First-principles data

When NaCl-type NaBr (at 6 GPa) is calculated with PET-OMAD-S (machine-learned potential), the linear CTE α_avg (300 K) is 16.29 ppm/°C, the Grüneisen coefficient at a temperature of 300 K is 1.346, the C_p(300 K) is 48.40 J/(mol K) and the S at 298.15 K is 73.30 J/(mol K). In experiments on NaBr (B1, Fm-3m) at ambient pressure, the standard entropy is 86.82 J/(mol K) (298 K). In experiments on NaBr (Fm-3m) at ambient pressure, the linear thermal expansion coefficient is 42 10⁻⁶/K (300 K) and the heat capacity is 51.38 J/(mol K) (298 K). In experiments on NaBr (rock salt, Fm-3m) at ambient pressure, the Grüneisen parameter is 1.697 (298 K). We ran PBEsol on diamond cubic Si (Fd-3m) and found that its linear CTE α_avg (300 K) is 2.276 ppm/°C, its Grüneisen coefficient at a temperature of 300 K is 0.388, its C_p(300 K) is 19.97 J/(mol K) and its S at 298.15 K is 19.64 J/(mol K). In the lab, it shows a linear thermal expansion coefficient of 2.6 10⁻⁶/K (diamond structure, 298 K), a Grüneisen parameter of 0.44 (298 K, heat capacity taken from Debye model, expansion and bulk modulus), a heat capacity of 20 J/(mol K) (300 K) and a standard entropy of 18.8 J/(mol K) (298.15 K, evaluated compilation). When cubic NaH (Fm-3m) is calculated with PET-OMAD-S (machine-learned potential) (remark: doubtful), the linear CTE α_avg (300 K) is 46.66 ppm/°C, the Grüneisen coefficient at a temperature of 300 K is 1.474, the C_p(300 K) is 36.74 J/(mol K) and the S at 298.15 K is 39.22 J/(mol K). As measured, it has a linear thermal expansion coefficient of 64 10⁻⁶/K (300 to 673 K), a heat capacity of 36.39 J/(mol K) (298 K) and a standard entropy of 40 J/(mol K) (298.15 K, evaluated compilation). We ran LDA on zincblende BeTe and found that its linear CTE α_avg (300 K) is 6.968 ppm/°C, its Grüneisen coefficient at a temperature of 300 K is 0.859, its C_p(300 K) is 40.86 J/(mol K) and its S at 298.15 K is 51.78 J/(mol K). Experimentally, it has a linear thermal expansion coefficient of 7.66 10⁻⁶/K (300 K, handbook value).